- terbium iridium iodide Tb6IrI10 (P-1, #2), 193Ir Mössbauer spectrum: r2SCAN+rVV10 Ir isomer shift relative to Ir metal 3.42 mm/s
- ordered HfRu2Sn0.25Ge0.75 (Pm-3m, #221): r2SCAN-L average volume per atom 16 Å³/atom
- ZnSe (R3m), holes: r2SCAN with spin–orbit coupling peak thermoelectric power factor per relaxation time at 300 K 5.5 ×10¹⁰ W/(m K² s), peak thermoelectric power factor per relaxation time at 600 K 14 ×10¹⁰ W/(m K² s)
- potassium mercury arsenide K4HgAs2 (R-3m, #166): r2SCAN+rVV10 3p-projected electron count per K site in the occupied bands 6.0, centroid of the occupied K 3p PDOS (E_VBM = 0) -14.48 eV, 5d-projected electron count per Hg site in the occupied bands 9.9, centroid of the occupied Hg 5d PDOS (E_VBM = 0) -7.04 eV, 4s-projected electron count per As site in the occupied bands 1.8, centroid of the occupied As 4s PDOS (E_VBM = 0) -9.36 eV
- Li4CrSnO6 (C2): r2SCAN with spin–orbit coupling Cr orbital moment for magnetization along the b axis -0.039 μB
- C14H20ClIrN2S (P-1, #2): r2SCAN+rVV10 E_hull 171 meV atom⁻¹, cohesive energy of the solid 4.62 eV atom⁻¹, density 2.23 g/cm3, formation energy per atom including spin-orbit coupling -0.103 eV atom⁻¹
- LaKSiS4 (P21, #4): r2SCAN and r2SCAN+rVV10 static relative permittivity 11
- Rb2Fr3IO6 (C2/m, #12): r2SCAN average atomic basin volume of francium from Bader analysis 36.7 Å^3, average atomic basin volume of rubidium from Bader analysis 25.7 Å^3, average atomic basin volume of iodine from Bader analysis 9.0 Å^3, average atomic basin volume of oxygen from Bader analysis 16.0 Å^3
- TiHg intermetallic (P4/mmm, #123): r2SCAN incompressibility 113 GPa
- ordered ZnTe0.25Se0.5S0.25 (I-42m, #121): r2SCAN centroid of the Zn-projected phonon DOS 144 cm^-1, centroid of the Te-projected phonon DOS 123 cm^-1, centroid of the Se-projected phonon DOS 159 cm^-1, centroid of the S-projected phonon DOS 264 cm^-1
- potassium lead plutonium chloride KPbPu2Cl8 (Pmmm, #47): r2SCAN+rVV10 magnetisation μ0M 0.39 T, spin polarization P at the Fermi energy 100 %
- Mo2O3 (R-3c): GW (G0W0@r2SCAN) computed energy band gap 1.9 eV
- hafnium vanadium oxide HfVO4 (C2/m, #12), at a temperature of 300 K: r2SCAN+U lattice thermal conductivity κL of an individual 100 nm crystallite along the a axis 4.3 W m-1 K-1, b-axis κph within one 100 nm crystallite 6.6 W m-1 K-1, intragranular κ_lat along the c axis (grain size 100 nm) 3.6 W m-1 K-1
- CsHgF3(100) (Pm-3m)/LuN(100) (Fm-3m): r2SCAN+rVV10 work of separation 2.60 J/m², shortest interfacial contact distance 2.17 Å, potential step due to the interface dipole 1.10 eV
- calcium manganese arsenide CaMn2As2 (P-3m1, #164): HSE06 high-frequency dielectric constant 8.88, refractive index 2.98, birefringence Δn 0.030, reflectance in the transparent region below the gap 0.248, electronic polarizability αe 18.6 Å³ per formula unit
- CuAgAu2 (P4/mmm): PBEsol with spin–orbit coupling ħω_max 25 meV
- ordered Hg0.5Zn0.5S (Pmn21, #31), Zn antisite on the Hg site (Zn(Hg)), at the chemical potential limit most favorable to the defect: r2SCAN with HSE06 band edges ΔHf (EF = E_VBM + Eg/2) -0.08 eV
- Ga3O3(PO4) (R3m), Si on Ga's site, in the growth that favours it most: r2SCAN with HSE06 band edges ΔHf (EF = E_VBM + Eg/2) 0.10 eV
- cobalt palladium phosphide CoPdP (P4/nmm, #129), (100) surface, top layer CoPdP, then CoPdP: r2SCAN surface energy per unit area 1.8 J/m²
- cesium bismuth oxide CsBiO3 (P63/mmc, #194): r2SCAN+rVV10 formation energy from the elements -1.2 eV atom⁻¹
- Sc5Co2IrIn2 intermetallic (P4/mbm, #127): r2SCAN Drude plasma energy ħΩ_p 2.43 eV, Fermi-surface rms average of vF 2.87 ×10⁵ m/s, resistivity–mean free path product (ρλ) 28.0 ×10⁻¹⁶ Ω m², lowest free-carrier plasma energy 2.20 eV, maximum Drude plasma frequency 2.83 eV, ρλ along the most favorable axis 25.8 ×10⁻¹⁶ Ω m²
- Cu4Y4O4SSe3 (P4mm, #99): PBEsol (remark: without LO-TO splitting) maximum zone-center phonon frequency (no LO-TO splitting) 596 cm^-1
- CdLaB5O10 (P21/c, #14): HSE06 computed energy band gap 6.5 eV
- TiAu5 intermetallic (Cmmm, #65), under 5 GPa: PBEsol lowest q = 0 optical phonon frequency ν_opt (minus sign if imaginary) 65.02 cm^-1
- calcium bismuth chromium oxide CaBiCrO5 (P21/c, #14): r2SCAN+U C46 11.0 GPa
- nickel ultraphosphate (NiP4O11) (P-1, #2): r2SCAN+U and HSE06 strongest infrared line wavenumber 1068 cm^-1, IR intensity of the most intense mode 1328 km/mol, total IR intensity 12163 km/mol, highest longitudinal-optic (LO) polar mode frequency 1382 cm^-1
- Zr2Ni2In intermetallic (P4/mbm, #127): r2SCAN shortest Ni–Ni distance 2.53 Å, NN Zr–Ni separation 2.68 Å, NN Ni–In separation 2.84 Å
- Hf12Re5Os4Au5 intermetallic (Cmmm, #65), (100) surface: r2SCAN non-dissociative H2O adsorption energy with the r2SCAN functional -0.26 eV
- CO2 (Pa-3): vdW-DF2 average volume per atom 14 Å³/atom [expt.: volume 14.82 Å³/atom (150 K, diffraction)]
- TiMn2Rh3 intermetallic (P4/mmm, #123): r2SCAN G 87.7 GPa, E 227 GPa, transverse contraction ratio 0.30, density 9.01 g/cm3, B 185 GPa, universal anisotropy factor AU 0.11
- V5W3O20 (P1): r2SCAN+U average atomic basin volume of vanadium from Bader analysis 7.1 Å^3, average atomic basin volume of tungsten from Bader analysis 9.1 Å^3, average atomic basin volume of oxygen from Bader analysis 14.2 Å^3
- ZrTa3Ni2 intermetallic (Fmm2, #42): r2SCAN computed energy band gap 0.0 eV